Computed values

r²SCAN+rVV10 gives Sr3Pt2Bi3 in Cmcm a formation energy of -0.89 eV/atom.
DFT (r2SCAN) predicts that CuAu2Zn in I-4m2, No. 119 has a g(EF) of 0.28 per eV per atom.
When Nd3Ni13B2 (P6/mmm) is measured, the volume is 13.14 Å³/atom (diffraction). optB88-vdW gives Nd3Ni13B2 in P6/mmm a volume of 13.3 Å³/atom.
PBEsol+D3(BJ) predicts that CuCNTe in R3m, No. 160 has a volume of 22.0 Å³/atom.
DFT-PBEsol gives Ir3Co2 in R-3m a second-order elastic constant C13 of 150.0 GPa, a second-order elastic constant C33 of 590.8 GPa, a second-order elastic constant C44 of 165.8 GPa, a maximum site-projected spin moment of 1.422 Bohr magnetons, a Hill-averaged Poisson ratio of 0.244 and a speed of sound (longitudinal, polycrystalline) of 5.646 km s⁻¹.
r²SCAN+rVV10 predicts that Tl2Cu2TiTe4 in C222, No. 21 has a band center ε_3d − E_VBM of occupied Ti states of -1.84 eV, a per-atom electron population of the occupied Te(5s) states of 1.8, a band center ε_5s − E_VBM of occupied Te states of -11.13 eV, a per-atom electron population of the occupied Te(5p) states of 4.5 and a band center ε_5p − E_VBM of occupied Te states of -2.58 eV.
DFT (r2SCAN) gives ScSn3 in Cmcm, No. 63 a R(450 nm) of 62 %, a R(550 nm) of 65 %, a R(633 nm) of 69 % and a R(650 nm) of 68 %.
DFT (r2SCAN) gives CsNaRe2O8 in P-3m1, No. 164 a zz component of the Cs electric-field-gradient tensor in its principal axis system of -9.02 ×10²¹ V/m², a Cs quadrupolar asymmetry parameter ηQ of 0.00, a size of the Cs NMR quadrupolar coupling CQ of 0.748 MHz, a highest ν_NQR(Cs) of 0.160 MHz, a zz component of the Na electric-field-gradient tensor in its principal axis system of -0.194 ×10²¹ V/m² and a Na quadrupolar asymmetry parameter ηQ of 0.00.
r²SCAN+rVV10 predicts that (NH4)2MgF4 in P21/c, No. 14 has a compression modulus of 52 GPa.
TASK gives Na2ZnSiTe4 in I-4, No. 82 a calculated energy band gap of 2.53 eV.
r²SCAN+U shifted to the HSE06 gap gives BaNiIrO6 in P312, No. 149 a calculated optical absorption onset relative to Eg of 0.05 eV, an E_onset (direct absorption, α = 10/μm) of 2.01 eV, a direct absorption coefficient at 589 nm of 5.7 per μm and an ideal solar cell efficiency η (thickness L = 0.5 μm, direct absorption) of 25.9 %.
DFT (r2SCAN) predicts that BaSrGaGe in Amm2, No. 38 has a product of resistivity and electron mean free path along the least favourable axis of 258 ×10⁻¹⁶ Ω m².
r²SCAN+rVV10 predicts that C15H13ClN4O2 in P-1, No. 2 has an electron effective mass me* at 5° to [110] of 4.2 m_e, an electron effective mass m* along a direction tilted 26° from the reciprocal axis a* of 7.2 m_e and an electron effective mass at 2° from the normal to the ab plane of 31 m_e.
DFT (r2SCAN) gives Ca2Pd3ZnSn4 in P-4m2 a mass per unit volume of 6.99 g/cm^3.
DFT-PBEsol gives CuSnBi in F-43m a lowest zone-centre optic mode frequency (negative when imaginary) of 87.00 cm^-1.
r²SCAN+SOC gives positive charge carriers (holes) in Cs2Li3I5 in C2/m, No. 12 a highest power factor normalised by the relaxation time at 300 K of 4.4 ×10¹⁰ W/(m K² s), a highest power factor normalised by the relaxation time at 600 K of 9.2 ×10¹⁰ W/(m K² s) and a highest power factor normalised by the relaxation time at 900 K of 12 ×10¹⁰ W/(m K² s).
r²SCAN+U and HSE06 predicts that sodium ferrate(IV) in P-1, No. 2 has an ωLO,max of 732 cm^-1.
r²SCAN+rVV10 gives Y3InSe6 in Cmc21 a C44 of 21.4 GPa, a C55 of 23.1 GPa and a C66 of 20.1 GPa.
r²SCAN+rVV10 predicts that Pb4O2SBr2 in C2/m has an effective mass of electrons along the crystallographic b axis of 0.22 m_e, an electron effective mass me* at 21° to [10−1] of 0.26 m_e and an electron effective mass me* at 19° to [101] of 0.56 m_e.
hybrid DFT (HSE06) predicts that Te3Se in C2/m has a mass per unit volume of 6.60 g/cm^3 and a formation energy ΔEcp relative to the most competing phases of 185 meV per atom.
r²SCAN+rVV10 predicts that C12H12O3SeW in P-1 has an electron effective mass m* along a direction tilted 12° from the reciprocal axis a* of 7.0 m_e, a me* at 9° from b of 8.1 m_e and an electron effective mass at 11° from the normal to the ab plane of 36 m_e.
r²SCAN+SOC gives the (100) Sr3AsBi surface in Pmmn, No. 59 (4.8 Å film) a calculated energy band gap of 0.18 eV.
DFT (r2SCAN) gives LaNiCuGaSn in P4/nmm, No. 129 a size of the Ni NMR quadrupolar coupling CQ of 5.48 MHz, a highest ν_NQR(Ni) of 2.74 MHz, a zz component of the Cu electric-field-gradient tensor in its principal axis system of -1.22 ×10²¹ V/m², a Cu quadrupolar asymmetry parameter ηQ of 0.00, a size of the Cu NMR quadrupolar coupling CQ of 6.50 MHz and a highest ν_NQR(Cu) of 3.25 MHz.
DFT (r2SCAN) predicts that La2Fe3CoSi4 in P-4m2, No. 115 has a per-atom electron population of the occupied Co(3d) states of 7.9, a barycentre of the filled part of the Co 3d band referenced to the Fermi energy of -2.12 eV, a per-atom electron population of the occupied Si(3p) states of 3.1 and a barycentre of the filled part of the Si 3p band referenced to the Fermi energy of -3.05 eV.
DFT (r2SCAN) gives BiMgTaO5 in Pbca a conduction-band density-of-states effective mass of 1.0 m_e, an effective conduction band density of states (300 K) of 2.5e+19 cm⁻³, a ΔE to next CB of 0.04 eV, an effective mass of holes of 2.3 m_e, a mdh* of 3.3 m_e and a VB effective density of states at 300 K of 1.5e+20 cm⁻³.
In the lab, TiS3 (P21/m) shows a band gap of 1.07 eV (optical absorption). G0W0@PBE gives titanium trisulphide in P21/m, No. 11 (on the r2SCAN+rVV10 structure) a calculated direct gap Eg^dir of 1.05 eV.
DFT (r2SCAN) gives Sr3CaTa2O9 in P21/c a mean atoms-in-molecules (AIM) charge on Sr of 1.63 e, a mean atoms-in-molecules (AIM) charge on Ca of 1.57 e, a mean atoms-in-molecules (AIM) charge on Ta of 2.97 e and a mean atoms-in-molecules (AIM) charge on O of -1.38 e.
hybrid DFT (HSE06) gives InBiTe2 in R-3m, No. 166 a polycrystalline shear modulus in the Voigt-Reuss-Hill approximation of 21.84 GPa, a Young's modulus (Voigt–Reuss–Hill average) of 53.04 GPa, a second-order elastic constant C11 of 66.99 GPa, a second-order elastic constant C12 of 14.62 GPa, a second-order elastic constant C13 of 20.95 GPa and a second-order elastic constant C33 of 38.11 GPa.
Measurements on Cu2HgSnSe4 (tetragonal, I-42m) find a band gap of 0.17 eV. hybrid DFT (HSE06) gives Cu2HgSnSe4 in I-4 a calculated energy band gap of 0.25 eV.
hybrid DFT (HSE06) gives SrCaAuSi3 in Fmmm, No. 69 a near-Fermi-level density of states (DOS, window half-width ≈ 0.4 eV) of 0.144 states/eV per atom.
r²SCAN+rVV10 gives non-crystalline HfO2-Al2O3-ZrO2-TeO2 (molar ratio 31.3:11.7:23.5:33.5) (remark: a learned potential made the glass) a mass density ρm of 6.158 g/cm^3, an elastic modulus (E) of 99.728 GPa, a mean coordination of the cations of 5.271, a mean bond length of 2.022 Å and an E_form of -2.789 eV/atom.
DFT-PBE predicts that La4FeSb2S10 in Pbcm, No. 57 has a formation energy of -1.41 eV/atom.